{"formula": "Janus SnSeS", "sg": "P3m1", "xc": "DFT-HSE06", "calculated energy band gap [eV]": 1.62, "observed": "SnSeS (alloy, P-3m1): band gap = 1.59 eV (nanostructure, diffuse reflectance)"}
{"formula": "cesium silver antimony chloride (Cs2AgSbCl6)", "sg": "P4/mmm, no. 123", "xc": "DFT-HSE06", "calculated energy band gap [eV]": 0.79}
{"formula": "Na2LiRh3O6", "sg": "C2/m", "xc": "HSE06@PBE", "calculated energy band gap [eV]": 3.08}
{"formula": "CaCdC2O6", "sg": "R-3", "case": "on the lattice of CaMgC2O6", "xc": "PBE0@PBE", "calculated energy band gap [eV]": 6.91}
{"formula": "calcium hydride iodide (CaHI)", "sg": "P4/nmm, no. 129", "xc": "DFT-HSE06", "calculated energy band gap [eV]": 4.12}
{"formula": "Bi3Ba4", "sg": "I-43d, no. 220", "xc": "r2SCAN+rVV10", "calculated energy band gap [eV]": 0.00}
{"formula": "Rb2N3Br", "sg": "P4/mbm, no. 127", "xc": "DFT-HSE06", "calculated energy band gap [eV]": 5.23}
{"formula": "magnesium thiogallate (MgGa2S4)", "sg": "P-3m1, no. 164", "xc": "DD-r2SCANH with spin-orbit coupling", "calculated energy band gap [eV]": 2.91}
{"formula": "Sr4TeO3", "sg": "Pm-3m", "xc": "DFT-PBE", "calculated energy band gap [eV]": 2.17}
{"formula": "α-quartz silica", "xc": "DFT-PBEsol", "calculated energy band gap [eV]": 5.72, "observed": "band gap = 9.0 eV (quartz, approximate)"}
{"formula": "monteponite (cadmium oxide)", "case": "-0.75% biaxial strain in the (111) plane", "xc": "PBE+D3(BJ)", "calculated energy band gap [eV]": 0.00, "observed": "unstrained CdO (Fm-3m): optical gap = 2.5 eV (direct)"}
{"formula": "antimony sulfide (Sb2S3)", "sg": "Pna2_1, no. 33", "xc": "r2SCAN+rVV10", "calculated energy band gap [eV]": 1.56, "observed": "Sb2S3 (Pnma): band gap = 1.63 eV (300 K, direct)"}
{"formula": "GaSrSiH", "sg": "P3m1, no. 156", "case": "+2% biaxial strain in the (0001) plane, other dimensions held", "xc": "DFT-PBEsol", "calculated energy band gap [eV]": 0.22}
{"formula": "BiSF", "sg": "P6_3/mmc, no. 194", "xc": "DFT-r2SCAN", "calculated energy band gap [eV]": 1.55}
{"formula": "YAgCs2I6", "sg": "Fm-3m, no. 225", "xc": "DFT-HSE06", "calculated energy band gap [eV]": 3.63}
{"formula": "ScAl2N3", "sg": "I-4m2", "xc": "DFT-HSE06", "calculated energy band gap [eV]": 3.69}
{"formula": "AgTlTe", "sg": "Pnma, no. 62", "xc": "DFT-PBE", "calculated energy band gap [eV]": 0.63}
{"formula": "CSi3", "sg": "P3m1", "xc": "revTPSS", "calculated energy band gap [eV]": 0.00}
{"formula": "K2SiSb2", "sg": "Ibam, no. 72", "xc": "DFT-HSE06", "calculated energy band gap [eV]": 1.13}
{"formula": "zinc blende gallium phosphide", "xc": "GW (G0W0 from PBEsol)", "calculated energy band gap [eV]": 2.05, "observed": "band gap = 2.3 eV (p-type)"}
{"formula": "PdYTe", "sg": "F-43m, no. 216", "xc": "r2SCAN+rVV10", "calculated energy band gap [eV]": 0.00}
{"formula": "PbSrSe2", "sg": "R-3m, no. 166", "xc": "r2SCANh", "calculated energy band gap [eV]": 2.32}
{"formula": "YTlCs2Br6", "sg": "Fm-3m, no. 225", "xc": "DFT-HSE06", "calculated energy band gap [eV]": 4.40}
{"formula": "Bi2Pd3Se2", "sg": "C2/m, no. 12", "case": "+2% biaxial strain in the (100) plane, other dimensions held", "xc": "DFT-PBE", "calculated energy band gap [eV]": 0.00, "observed": "unstrained Bi2Pd3Se2 (C2/m): band gap = 0 eV (a metal, no gap)"}